Calculated properties

1. La3Ir3Zn2 [Cmcm]: r2SCAN volume 22.1 Å³/atom
2. AuO [C2/m]: sX-LDA median energy of the optical transitions 3.432 eV
3. PNF₂ [Cmc2₁], nitrogen vacancy defect, in the growth that favours it most: r2SCAN+rVV10 with HSE06 band edges formation energy with Fermi level in mid gap 2.20 eV
4. Ruddlesden-Popper Sr₂HfO₄, strontium vacancy defect: r2SCAN with HSE06 band edges (remark: further charges may be stable; The perfect crystal gains by a distortion that a defect or a carrier set off in another calculation, so it is probably unstable at 0 K, and these numbers are for the undistorted form) zero phonon line (electron capture at charge -1) 4.12 eV, relaxation energy (electron capture at charge -1) 1.40 eV, mean phonon energy (electron capture at charge -1) 43 meV, lower bound on the Huang Rhys factor (electron capture at charge -1) 32.3, classical barrier to nonradiative capture (electron capture at charge -1) 1.33 eV, emission peak if radiative (electron capture at charge -1) 2.73 eV
5. Mg₂ZrSnN₄ [P2/m]: HSE06 calculated band gap 2.65 eV
6. BaLaMgRuO₆ [Pc]: r2SCAN formation energy -2.65 eV/atom
7. VFeNiRh [Pmmm]: r2SCAN site moments (V) -1.46 μB, site moments (Fe) 2.88 μB, site moments (Ni) 0.39 μB, site moments (Rh) 0.35 μB
8. Mn₅Co [Cmmm]: r2SCAN largest spin moment within a sphere 3.62 μB
9. Ti₄TaRh₃ [P4/mmm]: r2SCAN density 9.197 g/cm³, mean distance to the nearest neighbour 2.693 Å, lattice constant a 3.124 Å, lattice constant c 12.60 Å, mean distance from the Rh site to its 12 nearest neighbours 2.816 Å
10. Sr₂O(SO₄) [C2/m]: r2SCAN (remark: elastically unstable) elastic constant (C44) -25.8 GPa, elastic constant (C55) 24.8 GPa, elastic constant (C66) 16.9 GPa, elastic constant (C15) 7.7 GPa, elastic constant (C25) -1.3 GPa, elastic constant (C35) -9.2 GPa
11. Ta₂Nb₃Al [Cmmm]: r2SCAN elastic constant (C44) 70.0 GPa, elastic constant (C55) 82.5 GPa, elastic constant (C66) 27.8 GPa
12. CuSnTeO₆ [C2/c]: r2SCAN+U field gradient Vzz (Te) 8.45 ×10²¹ V/m², field gradient's asymmetry (Te) 0.33
13. SrAu₃Zn₂ [P6/mmm]: r2SCAN electrons per atom (filled shells, Au 5d) 9.8, band centre from the Fermi level (filled shells, Au 5d) -4.87 eV, electrons per atom (filled shells, Zn 3d) 10, band centre from the Fermi level (filled shells, Zn 3d) -7.68 eV
14. Zr₂CoCu [Amm2]: r2SCAN + SOC orbital moments (spins along c, Co) 0.046 μB
15. Nd(SH)₂Cl [P2₁/m]: r2SCAN electron mass (at 2° from the normal to the bc plane) 0.58 m_e, electron mass (along b) 0.74 m_e, electron mass (at 2° from c) 0.90 m_e
16. Cs₂BO₃ [P6₃/mmc]: r2SCAN nearest neighbours (B–O) 1.36 Å, nearest neighbours (Cs–O) 3.03 Å
17. C₁₂H₁₆N₂O₃ [P-1]: r2SCAN+rVV10 electron density of states mass 4.0 m_e, effective density of conduction states at 300 K 2e+20 per cm³, distance to the next conduction band 0.00 eV, hole mass 5.0 m_e, hole density of states mass 6.4 m_e, effective density of valence states at 300 K 4.1e+20 per cm³
18. InCl [P4/nmm]: r2SCAN+rVV10 volume 28.4 Å³/atom [lab value: InCl (P213): volume = 29.56 Å³/atom (diffraction)]
19. Fe3GaGe2 [P6/mmm], (10-10) surface, ending in half a plane of FeGa over Ge: r2SCAN outer atoms move out from slab middle (Fe) -0.11 Å, outer atoms move out from slab middle (Ga) 0.08 Å
20. MnTiSe₄ [P2/m]: r2SCAN+rVV10 nearest neighbours (Mn–Se) 2.49 Å, nearest neighbours (Ti–Se) 2.53 Å
21. Fe₅Ti₃O₁₂ [P1]: HSE06 calculated band gap 1.68 eV
22. Li₂PtAl [F-43m]: r2SCAN interband ε2 (3 eV) 3.4, interband ε2 (5 eV) 5.0
23. Cu3AsSeS3 [Cm], electrons: HSE06 + SOC highest power factor over relaxation time (with a coefficient of at least 100 microvolt per K, 300 K) 3.1 ×10¹⁰ W/(m K² s)
24. CoNi₂ [Cmcm]: HSE06 magnetic moment 1.15 μB/atom
25. CsPbSb [P63mc]: PBEsol elastic constant C13 12.82 GPa, elastic constant C33 30.76 GPa, elastic constant C44 12.73 GPa, Poisson's ratio (Hill average) 0.273, longitudinal speed of sound in a polycrystal 2.372 km/s, transverse speed of sound in a polycrystal 1.325 km/s
26. RbAu2In2 [C2/m]: r2SCAN volume 27.7 Å³/atom
27. Mg₃TiO₂(BO₃)₂ [Pmc2₁], electrons as charge carriers: HSE06 + SOC highest power factor over relaxation time (300 K) 7.2 ×10¹⁰ W/(m K² s), highest power factor over relaxation time (600 K) 7.7 ×10¹⁰ W/(m K² s), highest power factor over relaxation time (900 K) 7.1 ×10¹⁰ W/(m K² s)
28. ZrOsSi [Pnma]: r2SCAN plasma frequency 0.94 eV, rms Fermi velocity 2.21 ×10⁵ m/s, resistivity times mean free path 144 ×10⁻¹⁶ Ω m², lowest plasma frequency 0.79 eV, highest plasma frequency 1.16 eV, resistivity times mean free path along best axis 132 ×10⁻¹⁶ Ω m²
29. FeCoIrPt [P4/mmm]: r2SCAN magnetisation μ0M in r2SCAN 0.00 T
30. smithsonite (ZnCO3) [R-3c]: HSE06 formation energy -1.51 eV/atom [lab value: formation enthalpy = -194.2 kcal/mol, or -1.684 eV/atom (precipitated)]
31. Zr₆As₂O [C2/m]: r2SCAN interband ε2 (0.5 eV) 64, interband ε2 (0.75 eV) 39, interband ε2 (1 eV) 29, interband ε2 (1.25 eV) 27, interband ε2 (1.5 eV) 23, interband ε2 (2 eV) 22
32. Mn₆NiRh [P4/mmm]: r2SCAN mean Bader charge (Mn) 0.32 e, mean Bader charge (Ni) -0.74 e, mean Bader charge (Rh) -1.19 e